Calculated properties

scandium niobium silicide (ScNb2Si) [P4/mmm], fixed ScNb2Al cell; LDA (VWN); computed band gap 0.00 eV
BaZnBO3F [P-6], under biaxial strain of +2% in the (11-20) plane; rev-vdW-DF2; computed band gap 3.49 eV; vs observed: unstrained BaZnBO3F (P-6): optical gap = 5.56 eV (UV cut-off)
Ti4CO [I41md], (110) facet, t_film = 9.9 Å; SOGGA; computed band gap 0.00 eV
manganese iridium nitride (Mn2IrN) [P-6m2], (11-20) facet, t_film = 4.0 Å; HSEsol; computed band gap 0.00 eV
lithium calcium chromium nitride (Li4Ca3Cr2N6) [C2/m]; HSE06; computed band gap 1.21 eV
lanthanum iron zirconium nitride (LaFeZr2N4) [Cmcm]; HSE06; computed band gap 0.00 eV
tetragonal PbWO4; r²SCAN+D4; computed band gap 3.67 eV; vs observed: band gap = 3.9 eV (scheelite)
intermetallic CrRu [Cmmm]; r2SCAN; computed band gap 0.00 eV
Sr3SiP4 [Pnma]; HSE06; computed band gap 1.95 eV
cesium sulfide (Cs2S5) [P212121]; HSE06; computed band gap 2.71 eV
Li4CdSi2Te3Se4 [C2]; HSE06; computed band gap 3.04 eV
Li4Cu2TaVS8 [P-4m2]; HSE06; computed band gap 2.57 eV
Rh3IrIn4 [P4/mmm]; HSE06; computed band gap 0.00 eV
GeSi7 [P-43m], +1.2% uniaxial strain along [111]; HSE06; computed band gap 0.95 eV
Ag3GeF7 [R3m], +3% strain along the [11-20] axis, no transverse cell relaxation; HSE06; computed band gap 2.65 eV
samarium platinum silicide (SmPtSi) [I41md]; r2SCAN (remark: 4f levels left out); computed band gap 0.00 eV
strontium lead oxide (Sr2Pb3O8) [P63mc]; r2SCAN; computed band gap 1.48 eV
intermetallic Ir3Pt2Al5 [P4/mmm], +2% biaxial (001) strain at constant perpendicular cell length; HSE06; computed band gap 0.00 eV
intermetallic Ba2Pt4CuSn3 [P-4m2]; r2SCAN; computed band gap 0.00 eV
Bi4SnTe7 [P-3m1]; HSE06; computed band gap 0.81 eV
MgV2O5 [Cmcm]; HSE06; computed band gap 3.83 eV
potassium cobalt neptunium sulfide (KCoNp2S4) [Cmcm]; HSE06; computed band gap 1.21 eV
intermetallic TiFeIr6 [P4/mmm]; HSE06; computed band gap 0.00 eV
Ga3Al3N4P2 [P3m1], -4.5% strain along the [11-20] axis, no transverse cell relaxation; BEEF-vdW; computed band gap 0.00 eV